Computed values

crystal, symmetry, system, method, remark, result, observed
GaAs, P2/m, -, mBEEF, -, electronic density of states near the Fermi level (within about 0.2 eV) 0.454 states/eV per atom; mean Fermi speed 12.17 10⁵ m/s, -
ZrLaAs2, R-3m, -, DFT (PBEsol), -, electronic density of states near the Fermi level (within about 0.2 eV) 0.443 states/eV per atom; mean Fermi speed 5.500 10⁵ m/s, -
HfNi4S4, I-42m, -, DFT-LDA, -, electronic density of states near the Fermi level (within about 0.2 eV) 0.773 states/eV per atom, -
Cu5Ag2, I4/mmm, -, DFT (r2SCAN), -, electronic density of states near the Fermi level (within about 0.2 eV) 0.283 states/eV per atom, -
Cu3S2Se, R3m, -, hybrid DFT (HSE06), -, electronic density of states near the Fermi level (within about 0.2 eV) 0.590 states/eV per atom, -
BaY3Pd, Pm-3m, -, mBEEF, doubtful, electronic density of states near the Fermi level (within about 0.2 eV) 1.397 states/eV per atom, -
FeAu, R-3m, -, DFT-LDA, -, electronic density of states near the Fermi level (within about 0.2 eV) 0.946 states/eV per atom; spin polarization around the Fermi energy -68.34 %; largest local magnetic moment (spin contribution) 2.865 μ_B, "FeAu (P4/mmm): ordered moment 2.5 μB (film, for Fe)"
PdSiGe, Pmn21, -, DFT-LDA, -, electronic density of states near the Fermi level (within about 0.2 eV) 0.342 states/eV per atom, -
CuCa2Sr, P4mm, in the unit cell of SrCa2Au, hybrid DFT (HSE06), -, electronic density of states near the Fermi level (within about 0.2 eV) 0.806 states/eV per atom; mean Fermi speed 3.725 10⁵ m/s, -
Sb, Im-3m, under an applied pressure of 2 GPa, LDA (VWN), -, electronic density of states near the Fermi level (within about 0.2 eV) 0.615 states/eV per atom; mean Fermi speed 14.26 10⁵ m/s, -
CoSi2, P6/mmm, -, OFR2, -, electronic density of states near the Fermi level (within about 0.2 eV) 0.937 states/eV per atom; mean Fermi speed 3.741 10⁵ m/s; total energy with respect to the I4/mcm structure 707.3 meV per atom, -
Ag6Mg2B, Fm-3m, -, BEEF-vdW, -, electronic density of states near the Fermi level (within about 0.2 eV) 0.259 states/eV per atom, -
ZnPt2Rh, -, "slab model of the (100) surface, thickness ≈ 8 Å, indexed as {110} in the underlying tetragonal cell, Pd substituted for the outermost Pt", DFT (r2SCAN), -, electronic density of states near the Fermi level (within about 0.2 eV) 0.923 states/eV per atom, -
InMnTi2, P4/mmm, -, MS2, -, electronic density of states near the Fermi level (within about 0.2 eV) 0.378 states/eV per atom; mean Fermi speed 2.603 10⁵ m/s, -
NiMgP, I4/mmm, -, r2SCAN+rVV10, -, electronic density of states near the Fermi level (within about 0.2 eV) 0.232 states/eV per atom, -
NiTi2, I4/mmm, +1.2% biaxial strain parallel to (001), WC, -, electronic density of states near the Fermi level (within about 0.2 eV) 0.759 states/eV per atom; mean Fermi speed 3.432 10⁵ m/s, -